Calculated properties

Formula; Space group; Case; Functional; Cell volume per atom [A^3/atom]; expt.
MgLi2SiSe4; Pmn21; -; r²SCAN; 23.6; -
YNiZn4; Pmma; -; r²SCAN; 16.2; -
Li3ClI2; Imm2; +1.5% biaxial strain in the (001) plane; GGA-PBEsol; 27.5; -
Cd3In2GaP3Se3; Cm; -0.8% biaxial strain in the (010) plane; r²SCAN; 25.8; -
MgAg2SiOSe3; Cm; -; r²SCAN; 21.5; -
BaAgGa; C2/m; -; r²SCAN; 27.8; -
Mg6SeS5; C2/m; -; r²SCAN+rVV10; 17.9; -
hexagonal ZrO; P-62m; -; MS0; 12.9; ZrO (Fm-3m): volume = 12.33 Å³/atom (diffraction)
ordered Hf0.5Zr0.5O2; I41/a; -1% biaxial strain in the (001) plane; MACE-MPA-0 (machine-learned potential); 11.4; -
Ba5Ta2O9Cl2; P63/mmc; -; r²SCAN; 21.4; volume = 21.32 Å³/atom (150 K, diffraction)
Ru9Al; P-6m2; -0.5% biaxial strain in the (11-20) plane; r²SCAN; 13.5; -
Rb2GeOSeS; C2/m; -; r²SCAN+rVV10; 28.8; -